With DFT (r2SCAN), we obtain for Ca4FNa2NbO17Si4Zr in #4 an elastic stiffness C46 of 0.2 GPa. Calculations on P-62m TaN(10-10) on P-1 Mg2V2O7(001) with r2SCAN+rVV10 yield a d_min (film–substrate) of 1.89 angstrom. Calculations on BiSeBr in P21/m (on the lattice of BiTeBr) with DFT (LDA) yield a computed lowest direct band-gap energy E_dir of 1.448 eV. Measurements on BiSeBr (Pnma) find a smallest direct gap of 1.54 eV (film, room-temperature photoluminescence peak). Calculations on AsB4PSb2 in #160 with DFT (LDA) yield a softest optical mode frequency at q = 0 (negative if unstable) of 82.49 1/cm.